Calculated properties

Within r2SCAN+rVV10, K3AuCl6 (P21/c) is found to have a computed VBM–CBM gap of 1.8 eV.
BeHg2TeSe2 (Cmc21) was studied in HSE06, where its formation enthalpy equals -0.4 eV atom⁻¹.
P3121 Te(10-10) on I-42d MgSiAs2(001) was studied in r2SCAN+rVV10 with HSE06 band edges, where its VBM of Te relative to MgSiAs2 equals 0.54 eV and its CBM of Te relative to MgSiAs2 equals -0.81 eV.
ScSF (P4/nmm) was studied in GGA-PBEsol, where its computed VBM–CBM gap equals 0.5 eV.
A 2D sheet of ScAlCl6 (R3) (2-layer stack) was studied in r2SCAN+D3(BJ), where its energy of cleavage equals 0.2 J/m2.
Within r2SCAN+U, Y2MnFeO6 (P21/c) is found to have a longitudinal wave velocity of 7.07 km/s, a vt of 3.70 km/s, an average speed of sound of 4.14 km/s, a Debye temperature (ΘD) of 550 K and a lower limit of lattice thermal conductivity of 1.6 W/m·K.
Within Boltzmann equation in r2SCAN+rVV10, Ag2HgSnTe4 (I-4) (temperature: 300) is found to have a ⟨Γ/ω⟩ (phonon BTE, r2SCAN, 300 K) of 5.89 % and a ratio of coherence conductivity κc to total lattice thermal conductivity κL at 300 K (BTE with the r2SCAN functional) of 14.67 %.
a film of xenon(110) [Fm-3m] on SrBi2O4(100) [C2/m] was studied in r2SCAN+rVV10, where its work of separation (WoS) equals 0.156 J/m2, its shortest interatomic distance across the interface equals 3.69 angstrom and its potential step due to the interface dipole equals -0.0336 eV.
Within GGA-PBEsol, Ga3Fe5N (I4mm) is found to have a D_calc of 8.529 g/cm³, a mean distance to the closest neighbouring atom of 2.023 angstrom, a unit-cell parameter a of 5.350 angstrom, a unit-cell parameter c of 6.836 angstrom, a mean nearest-neighbour distance of Fe of 1.837 angstrom and a mean nearest-neighbour distance of Ga of 2.405 angstrom.
LaAuZn2 (Amm2) was studied in r²SCAN, where its interband part of Im ε(ω) at a photon energy of 0.5 eV equals 96, its interband part of Im ε(ω) at a photon energy of 0.75 eV equals 61, its interband part of Im ε(ω) at a photon energy of 1 eV equals 47, its interband part of Im ε(ω) at a photon energy of 1.25 eV equals 34, its interband part of Im ε(ω) at a photon energy of 1.5 eV equals 27 and its interband part of Im ε(ω) at a photon energy of 2 eV equals 21.
As measured, unstrained LaGaO3 (Pnma) has a band gap of 4.4 eV. Within HSE12s, rhombohedral LaGaO3 (R-3c) (+2.4% biaxial strain in the (0001) plane) is found to have a computed VBM–CBM gap of 5.3 eV.
Within r2SCAN+rVV10, Cs3NbCl8 (P63mc) is found to have a distance to the convex hull of 46 meV/atom, an E_coh of 3.61 eV atom⁻¹ and a D_calc of 3.32 g/cm³.